Within PBEsol+DMFT, the (111) surface of RhNi3 in Pm-3m (8.2 Å film) is found to have an electronic heat capacity coefficient γ of 36.516 mJ/(mol K²).
barium bismuth manganese sulfide (Ba₂BiMnS₅) in Cmc2₁ was studied in r2SCAN+rVV10, where its vibrational entropy (50 K) equals 50.4 J/(mol K), its vibrational entropy (100 K) equals 130.5 J/(mol K), its vibrational entropy (200 K) equals 253.8 J/(mol K), its vibrational entropy (298 K) equals 335.7 J/(mol K), its vibrational entropy (600 K) equals 487.8 J/(mol K) and its vibrational entropy (1000 K) equals 601.2 J/(mol K).
HgCd₂SeS₂ in Cmc2₁ was studied in r2SCAN+rVV10, where its isochoric heat capacity (50 K) equals 62.4 J/(mol K), its isochoric heat capacity (100 K) equals 100.8 J/(mol K), its isochoric heat capacity (200 K) equals 132.0 J/(mol K), its isochoric heat capacity (298 K) equals 141.0 J/(mol K), its isochoric heat capacity (600 K) equals 147.6 J/(mol K) and its isochoric heat capacity (1000 K) equals 148.8 J/(mol K).
Within PBEsol+DMFT, Ta₅Fe intermetallic in P4/mmm (+1.2% biaxial strain in the (100) plane) is found to have an electronic heat capacity coefficient γ of 15.600 mJ/(mol K²).
SrScBi₂ intermetallic in R-3m was studied in r2SCAN+rVV10, where its energy above hull equals 85 meV/atom, its cohesive energy equals 3.67 eV/atom, its states at Fermi level equals 0.53 per eV per atom, its unenhanced Sommerfeld coefficient equals 5.04 mJ/(mol K²), its density equals 7.07 g/cm³ and its formation energy with spin-orbit coupling equals -0.886 eV/atom.
Sr2Pt4Ga3Sn in P-4m2 was studied in r²SCAN, where its energy above hull equals 11 meV/atom, its cohesive energy equals 4.72 eV/atom, its states at Fermi level equals 0.45 per eV per atom, its unenhanced Sommerfeld coefficient equals 10.7 mJ/(mol K²), its density equals 10.35 g/cm³ and its formation energy with spin-orbit coupling equals -0.878 eV/atom.
Ni4PdAlGa2 in P4/mmm was studied in PBEsol+DMFT, where its electronic heat capacity coefficient γ equals 12.080 mJ/(mol K²).
Within PBEsol+DMFT, Sc₂CoIn intermetallic in P4/mmm is found to have an electronic heat capacity coefficient γ of 10.152 mJ/(mol K²).
Within r2SCAN+rVV10, Ag₂SbTeSe₂ in Cmc2₁ is found to have an energy above hull of 145 meV/atom, a cohesive energy of 2.87 eV/atom, a states at Fermi level of 0.45 per eV per atom, an unenhanced Sommerfeld coefficient of 6.36 mJ/(mol K²), a density of 5.79 g/cm³ and a formation energy with spin-orbit coupling of -0.029 eV/atom.
Within r²SCAN, NbNiB3 in Cmcm is found to have an energy above hull of 41 meV/atom, a cohesive energy of 6.47 eV/atom, a states at Fermi level of 0.45 per eV per atom, an unenhanced Sommerfeld coefficient of 5.25 mJ/(mol K²) and a density of 6.93 g/cm³.
Within PET-MAD, harmonic, on a structure that the potential relaxed and DFT didn't, HfSn₃ intermetallic in Cmmm is found to have a ratio of the lowest phonon gap's upper edge to its lower (1 if there is no gap) by a learned potential of 1, a zero-point energy by a learned potential of 20.5 meV per atom and a vibrational entropy at 298 K by a learned potential of 171.6 J/(mol K).
Within r²SCAN, magnesium cadmium oxide (MgCd₃O₄) in P-43m is found to have an isochoric heat capacity (50 K) of 44.8 J/(mol K), an isochoric heat capacity (100 K) of 80.0 J/(mol K), an isochoric heat capacity (200 K) of 135.2 J/(mol K), an isochoric heat capacity (298 K) of 164.0 J/(mol K), an isochoric heat capacity (600 K) of 188.8 J/(mol K) and an isochoric heat capacity (1000 K) of 196.0 J/(mol K).
Ba4Ag2Zn in I4/mmm was studied in r²SCAN, where its energy above hull equals 63 meV/atom, its cohesive energy equals 2.35 eV/atom, its states at Fermi level equals 1.05 per eV per atom, its unenhanced Sommerfeld coefficient equals 17.29 mJ/(mol K²) and its density equals 5.10 g/cm³.
Ti₂SnGeO₈ in Cmmm was studied in PET-OMAD-S (machine-learned potential), where its lowest optical phonon at the zone centre (negative if imaginary) equals 74.37 cm⁻¹, its mean linear thermal expansion coefficient at 300 K equals 6.451 10⁻⁶/K, its mean Grüneisen parameter at 300 K equals 1.343, its heat capacity at constant pressure at 300 K equals 224.2 J/(mol K) and its entropy at 298.15 K equals 196.9 J/(mol K).
Within r²SCAN, Nb₅Pt₄Zn intermetallic in P4/mmm is found to have an energy above hull of 36 meV/atom, a cohesive energy of 6.22 eV/atom, a states at Fermi level of 0.52 per eV per atom, an unenhanced Sommerfeld coefficient of 12.3 mJ/(mol K²), a density of 13.53 g/cm³ and a formation energy with spin-orbit coupling of -0.582 eV/atom.
Within r2SCAN+rVV10, Ag₃TeBr₂Cl₆ in C2/m is found to have an energy above hull of 42 meV/atom, a cohesive energy of 2.51 eV/atom, a states at Fermi level of 0.54 per eV per atom, an unenhanced Sommerfeld coefficient of 15.4 mJ/(mol K²), a density of 4.47 g/cm³ and a formation energy with spin-orbit coupling of -0.596 eV/atom.
Within r²SCAN, strontium bismuth oxide (Sr₄BiO₆) in R-3c is found to have a vibrational entropy (50 K) of 31 J/(mol K), a vibrational entropy (100 K) of 103 J/(mol K), a vibrational entropy (200 K) of 232 J/(mol K), a vibrational entropy (298 K) of 326 J/(mol K), a vibrational entropy (600 K) of 506 J/(mol K) and a vibrational entropy (1000 K) of 644 J/(mol K).
CoNi₂ intermetallic in Pm was studied in r²SCAN, where its energy above hull equals 37 meV/atom, its cohesive energy equals 4.66 eV/atom, its states at Fermi level equals 1.14 per eV per atom, its unenhanced Sommerfeld coefficient equals 8.07 mJ/(mol K²) and its density equals 9.22 g/cm³.
zirconium aluminum silicide (Zr₂AlSi₃) in Amm2 was studied in r²SCAN, where its energy above hull equals 19 meV/atom, its cohesive energy equals 5.47 eV/atom, its states at Fermi level equals 0.25 per eV per atom, its unenhanced Sommerfeld coefficient equals 3.60 mJ/(mol K²) and its density equals 4.76 g/cm³.
Within r2SCAN+rVV10, CuInTeS in I212121 is found to have an isochoric heat capacity (50 K) of 38.8 J/(mol K), an isochoric heat capacity (100 K) of 68.0 J/(mol K), an isochoric heat capacity (200 K) of 88.8 J/(mol K), an isochoric heat capacity (298 K) of 94.4 J/(mol K), an isochoric heat capacity (600 K) of 98.4 J/(mol K) and an isochoric heat capacity (1000 K) of 99.2 J/(mol K).
hafnium zirconium ruthenium nitride (HfZrRuN₃) in P3m1 was studied in PBEsol+DMFT, where its electronic heat capacity coefficient γ equals 4.950 mJ/(mol K²).
Within r²SCAN, Ca3Rh2Au in P4/mmm is found to have an energy above hull of 86 meV/atom, a cohesive energy of 3.90 eV/atom, a states at Fermi level of 0.39 per eV per atom, an unenhanced Sommerfeld coefficient of 5.46 mJ/(mol K²), a density of 6.95 g/cm³ and a formation energy with spin-orbit coupling of -0.465 eV/atom.
mercury bromide (Hg₄Br) in C2/m was studied in r2SCAN+rVV10, where its cohesive energy equals 1.07 eV/atom, its states at Fermi level equals 0.23 per eV per atom, its unenhanced Sommerfeld coefficient equals 2.65 mJ/(mol K²), its density equals 10.87 g/cm³ and its formation energy with spin-orbit coupling equals -0.167 eV/atom.
As measured, CaSO4 (Cmcm) has a standard entropy of 106.5 J/(mol K) (298.15 K, evaluated compilation). monazite-type CaSO4 in P21/c was studied in r2SCAN+rVV10, harmonic, where its ratio of the lowest phonon gap's upper edge to its lower (1 if there is no gap) by r2SCAN equals 1.11, its zero-point energy by r2SCAN equals 90.3 meV per atom and its vibrational entropy at 298 K by r2SCAN with dispersion forces equals 114.0 J/(mol K).
Sc₈PdAu₂ intermetallic in C2/m was studied in r²SCAN, where its energy above hull equals 36 meV/atom, its cohesive energy equals 4.46 eV/atom, its states at Fermi level equals 0.44 per eV per atom, its unenhanced Sommerfeld coefficient equals 11.4 mJ/(mol K²), its density equals 6.04 g/cm³ and its formation energy with spin-orbit coupling equals -0.557 eV/atom.
Zr₄Ir₇Ga₆ intermetallic in Im-3m was studied in r²SCAN, where its energy above hull equals 5 meV/atom, its cohesive energy equals 6.08 eV/atom, its states at Fermi level equals 0.81 per eV per atom, its unenhanced Sommerfeld coefficient equals 32.5 mJ/(mol K²), its density equals 12.92 g/cm³ and its formation energy with spin-orbit coupling equals -0.807 eV/atom.
pure Pt₃Ga₇ was studied in r²SCAN, where its volume change on forming from the elements equals -5.59 %, its heat of formation equals -539.3 kJ/mol, its energy above competing phases equals 7.7 kJ/mol, its Young's modulus equals 158.400 GPa, its bulk modulus equals 129.7 GPa and its shear modulus equals 61.1 GPa.
Within r2SCAN+rVV10, potassium neptunium vanadium telluride (K₄Np₃VTe₈) in R-3m is found to have a cohesive energy of 3.97 eV/atom, a states at Fermi level of 0.38 per eV per atom, an unenhanced Sommerfeld coefficient of 14.2 mJ/(mol K²), a density of 5.77 g/cm³ and a formation energy with spin-orbit coupling of -1.221 eV/atom.
The (10-10) face of hafnium nickel germanide (HfNiGe) in P6₃mc (3.5 Å film) was studied in PBEsol+DMFT, where its electronic heat capacity coefficient γ equals 13.746 mJ/(mol K²).
Within r2SCAN+rVV10, MgGaAlTe₃Se in P1 is found to have an isochoric heat capacity (50 K) of 65.8 J/(mol K), an isochoric heat capacity (100 K) of 113.4 J/(mol K), an isochoric heat capacity (200 K) of 151.9 J/(mol K), an isochoric heat capacity (298 K) of 163.8 J/(mol K), an isochoric heat capacity (600 K) of 171.5 J/(mol K) and an isochoric heat capacity (1000 K) of 173.6 J/(mol K).
Ti4ZnInO2 in P-6m2 (-1.2% biaxial strain in the (10-10) plane) was studied in PBEsol+DMFT, where its electronic heat capacity coefficient γ equals 20.016 mJ/(mol K²).
Within r²SCAN, Mg₄NiPd₂ intermetallic in R-3m is found to have an energy above hull of 83 meV/atom, a cohesive energy of 3.21 eV/atom, a states at Fermi level of 0.43 per eV per atom, an unenhanced Sommerfeld coefficient of 7.07 mJ/(mol K²) and a density of 5.11 g/cm³.